Simulation summary

BaFeAgP (P4/nmm) was studied in r2SCAN, where its net magnetic moment μ equals 0.00 Bohr magnetons per atom.
Ca2Mg3Y (P4/mmm, no. 123) was studied in HSE06, where its electronic DOS in a window of about ±0.2 eV centered on the Fermi energy equals 0.768 states/eV per atom.
The (100) surface of ZnUO4 (Cmmm) was studied in r2SCAN, where its surface ionization energy equals 7.21 eV.
C10H15NO3 (P21, no. 4) was studied in r2SCAN+rVV10 shifted to the HSE06 gap, where its refractive index at 35° from [001] at a wavelength of 589 nm equals 1.63, its n (E ∥ b, λ = 589 nm) equals 1.65 and its 589 nm refractive index along an indicatrix axis inclined at 29° to a equals 1.68.
Within r2SCAN, quadruple perovskite Cu3O12Sn4Sr (for T = 600 K) is found to have a κph of 6.2 W/(m·K), an isotopically pure κph of 6.7 W/(m·K), a κL at 100 nm grain size of 4.6 W/(m·K), a lattice component of thermal diffusivity of 1.8 mm²/s, a constant-volume volumetric heat capacity ρc_v of 3.39 MJ/(m³ K) and a heat-capacity-weighted anharmonic linewidth (% of frequency) of 2.4.
AuI5Np (C2/c, no. 15) was studied in r2SCAN+rVV10, where its mean Bader atomic volume of gold equals 29.2 Å³, its mean Bader atomic volume of neptunium equals 20.9 Å³ and its mean Bader atomic volume of iodine equals 47.3 Å³.
VFeRh14 (P4/mmm) was studied in r2SCAN, where its net magnetic moment μ equals 0.00 Bohr magnetons per atom.
Within r2SCAN with HSE06 band edges, the ZrRu/AlGaN2 (0001) interface (remark: this method failed its lab check) is found to have an n-type Schottky barrier of 1.05 eV and a p-type Schottky barrier of 3.14 eV.
Within G₀W₀@r2SCAN, RuZn (P-6m2) is found to have a G0W0 quasiparticle lifetime of electrons 2 eV above the Fermi level of 5.3 fs, a G0W0 electron inelastic scattering length at 2 eV of 3.7 nm, a G0W0 electron inelastic scattering length at 5 eV of 1.9 nm, a τh at 2 eV (G₀W₀) of 4.0 fs and a G0W0 hole inelastic mean free path at 2 eV of 1.7 nm.
Within TASK, K2NiF4-type dicalcium germanate (ε_biax = +1.5% in the (001) plane, all other strains zero) is found to have a reciprocal of the direction-averaged inverse hole effective mass of 1.387 m_e.
NiC4O4·4H2O (C2/c, no. 15) was studied in r2SCAN+U+rVV10, where its mean combined spin moment of each Ni atom and the polarization it induces equals 2 Bohr magnetons.
BiMn2O6Sr (Cm, no. 8) was studied in r2SCAN+U, where its shear modulus G equals 74.9 GPa, its modulus of elasticity equals 191 GPa, its Poisson's coefficient ν equals 0.28, its crystal density equals 7.12 g/cm³, its bulk modulus (K) equals 141 GPa and its universal elastic anisotropy index equals 0.32.
B2CaRh3(11-21) (P6/mmm, no. 191) was studied in r2SCAN, where its work function Φ equals 3.65 eV.
amorphous Ag0.24Ge0.07Si0.17Te0.52 was studied in r2SCAN+rVV10 (remark: a learned potential made the glass), where its mass per unit volume equals 5.967 g/cm³, its modulus of elasticity equals 33.884 GPa, its mean coordination number equals 3.930, its average bond length equals 2.740 Å and its energy of formation ΔEf equals 0.031 eV per atom.
Within HSE06, CsO8PmSe2 (P-3, no. 147) (remark: 4f levels left out) is found to have a calculated min. direct gap of 6.20 eV.
PdSe (P42/m) was studied in r2SCAN, where its V/N equals 20.1 Å³/atom. In the lab, PdSe (P42/mbc) shows a volume of 19.50 Å³/atom (153 K, diffraction).